First-principles data

| formula | space group | case | functional | result |
|---|---|---|---|---|
| MgZn3S4 | P-43m | - | a hybrid's calculation of manganese's light (HSE06 ΔSCF on r2SCAN+U's structure, scaled to measurement) | Mn²⁺ emission energy 2.122 eV |
| BeCdSe<sub>2</sub> | No. 26 | - | r²SCAN | electron Fröhlich coupling constant 0.501; conduction-band polaron binding energy 17 meV; conduction-band polaron mass 0.19 m_e; Fröhlich α (holes) 0.982; E<sub>b</sub> (hole polaron) 34 meV; h⁺ polaron eff. mass 0.64 m_e |
| CsF<sub>6</sub>NaRu | No. 149 | - | r²SCAN | energy separation between the spin-up and spin-down valence-band maxima 0.76 eV |
| Al<sub>8</sub>Ca<sub>3</sub>Pt<sub>3</sub> | No. 12 | - | r²SCAN | Ca 3d projected DOS at the Fermi level (states/eV per Ca atom) 0.27; Pt 5d projected DOS at the Fermi level (states/eV per Pt atom) 0.14; Al 3p projected DOS at the Fermi level (states/eV per Al atom) 0.25 |
| As<sub>5</sub>Au<sub>2</sub>CsGe<sub>2</sub>La<sub>8</sub>Te<sub>2</sub> | No. 166 | - | r2SCAN+rVV10 | specific surface energy of the easiest face in its most favourable termination 0.48 J m-2; work function ϕ of the energetically favoured termination of the easiest-to-form crystal face 0.95 eV |
| ordered Hf<sub>0.25</sub>Zr<sub>0.75</sub> | No. 194 | (10-12) surface | r²SCAN | surface formation energy 1.93 J m-2 |
| Ca<sub>2</sub>MgO<sub>6</sub>Te | No. 2 | - | HSE | theoretical minimum vertical gap between the valence and conduction bands 5.21 eV; density 4.19 g/cm3; energy above the lowest-energy combination of other phases 48 meV per atom |
| Ca<sub>2</sub>CmTaO<sub>6</sub> | No. 7 | - | r²SCAN | total magnetic moment 7 μB per formula unit; saturation magnetization 0.61 T |